{"compound": "Sn4Ge7Si", "space_group": "P3m1", "system": "-3% biaxial strain in the (0001) plane, other dimensions held", "method": "WC", "remark": "doubtful", "density of states within about 0.4 eV of the Fermi level [states/eV per atom]": 0.171}
{"compound": "CoSb2-type rhodium diphosphide", "method": "r²SCAN", "vibrational free energy (50 K) [meV/atom]": 56, "vibrational free energy (100 K) [meV/atom]": 55, "vibrational free energy (200 K) [meV/atom]": 47, "vibrational free energy (298 K) [meV/atom]": 31, "vibrational free energy (600 K) [meV/atom]": -58, "vibrational free energy (1000 K) [meV/atom]": -232}
{"compound": "magnesium metasilicate", "space_group": "C2/m", "system": "biaxially strained by +2.4% in the (001) plane", "method": "PBEsol", "remark": "without LO-TO splitting", "top optical phonon [cm⁻¹]": 1012, "experiment": "unstrained MgSiO3 (R-3): highest zone-centre phonon = 802 cm⁻¹ (powder, 293 K, Raman spectroscopy)"}
{"compound": "pentacopper silicide", "space_group": "P4/mmm", "method": "r²SCAN", "calculated band gap [eV]": 0.0}
{"compound": "BaIn2PaBr8", "space_group": "P2/m", "method": "r²SCAN+rVV10", "distance to the next valence band of its spin [eV]": 0.78, "distance to the valence top of the other spin [eV]": 0.76}
{"compound": "Ni2CoSb", "space_group": "P4/mmm", "method": "r²SCAN", "interband ε2 (0.5 eV)": 20, "interband ε2 (0.75 eV)": 32, "interband ε2 (1 eV)": 37, "interband ε2 (1.25 eV)": 29, "interband ε2 (1.5 eV)": 26, "interband ε2 (2 eV)": 21}
{"compound": "KAsO3", "space_group": "P212121", "method": "TASK", "calculated band gap [eV]": 5.3}
{"compound": "CuAg2", "space_group": "I4/mmm", "method": "r²SCAN", "colour CIELAB (L*)": 92, "colour CIELAB (a*)": 1, "colour CIELAB (b*)": 17, "colour CIELAB (C*)": 17}
{"compound": "Mg2(BO3)F", "space_group": "Pnma", "method": "r²SCAN", "rms displacement along one axis at 298 K (Mg) [Å]": 0.075, "rms displacement along one axis at 298 K (B) [Å]": 0.068, "rms displacement along one axis at 298 K (O) [Å]": 0.079, "rms displacement along one axis at 298 K (F) [Å]": 0.081}
{"compound": "ZrGaNi6", "space_group": "P4/mmm", "method": "r²SCAN+rVV10", "density of states within about 0.2 eV of the Fermi level [states/eV per atom]": 0.789}
{"compound": "CoScO3 perovskite", "method": "r²SCAN+U", "energy above hull [meV/atom]": 46, "density [g/cm³]": 5.45}
{"compound": "NH4(H3PO4)(H2PO4)", "space_group": "P2_1/c", "method": "r²SCAN+rVV10", "hole mass (along b) [m_e]": 20}